Simulation summary

[hybrid DFT (HSE06)] orthorhombic ordered GeSe0.5S0.5 (Pmc2_1): calculated direct gap Eg^dir = 1.61 eV; vs experimental value: GeSe0.5S0.5 (alloy, Pnma): smallest direct gap = 1.38 eV (polarised absorption and photoreflectance)